Computed values

We ran r2SCAN+rVV10 on L12 AgPt₃ (Pm3̄m, No. 221) and found that its average volume per atom is 15.4 Å³ per atom. Experimentally, it has a volume of 14.83 Å³/atom (diffraction). We ran PBEsol on Ta3Ir2PdGaAlIn (Pm) (-0.75% uniaxial strain along [001]) and found that its average volume per atom is 15.9 Å³ per atom. We ran r2SCAN+rVV10 on tetragonal As₂Ba₂Mn₂Te₅Zn₄ (I4̄m2, No. 119) and found that its largest atomic magnetic moment is 4.27 μ_B, its Js is 0.00 T and its min(E_non-FM) − EFM is -92 meV per magnetic atom. We ran r²SCAN on the neutral Co(Cu) defect in monoclinic intermetallic Co₂AgCu (Cm, No. 8) (36-atom cell) and found that its mean radial displacement of the defect's first coordination shell (positive outward) is -0.004 Å and its maximum atomic displacement in the host lattice is 0.028 Å. We ran r²SCAN on rhombohedral lithium strontium ruthenium oxide LiSr₃RuO₆ (R3̄c, No. 167) and found that its ΔE_hull is 0.0 meV per atom, its atomisation energy per atom is 5.22 eV/atom and its mass density is 5.21 g/cm3. We ran r2SCAN+rVV10 on monoclinic SeTeZr (C2/m, No. 12) and found that its ε2^inter(3 eV) is 4.5 and its ε2^inter(5 eV) is 11. When MgZnO2 (P3m1) is calculated with r²SCAN, the magnitude of the Zn quadrupole coupling constant is 0.536 MHz and the maximum zinc nuclear quadrupole resonance (NQR) frequency is 0.161 MHz. We ran r2SCAN+rVV10 on monoclinic sodium cerium tin selenide Na₂CeSn₃Se₆ (C2/m, No. 12) and found that its electric field gradient Vzz at Na is -0.178 ×10²¹ V/m², its Na-site field-gradient asymmetry parameter is 0.12, its magnitude of the Na quadrupole coupling constant is 0.448 MHz and its maximum sodium nuclear quadrupole resonance (NQR) frequency is 0.225 MHz. We ran PBEsol on cubic intermetallic Cu₄Al (P2₁3, No. 198) (+2% biaxial strain in the (110) plane) (remark: doubtful) and found that its density of electronic states g(E) within roughly 0.4 eV on either side of the Fermi level is 0.307 states/eV per atom. We ran r2SCAN with spin–orbit coupling on orthorhombic AgBaSScSe₂ (Cmcm, No. 63) and found that its valence-band split-off energy is 0.21 eV, its valence-band spin splitting is 0.00 meV, its α (VB spin splitting) is 0.00 eV Å, its conduction-band spin splitting is 0.00 meV and its CB spin-splitting coefficient α is 0.00 eV Å. When rhombohedral francium barium nickel fluoride FrBa₂Ni₂F₉ (R3m, No. 160) is calculated with r2SCAN+U, the electron effective mass in the ab plane is 8.4 mₑ. When cubic intermetallic CaScZnGa (F4̄3m, No. 216) is calculated with MACE-MPA-0 (machine-learned potential), the lowest optical phonon frequency at Γ (imaginary shown as negative) is 88.10 cm⁻¹.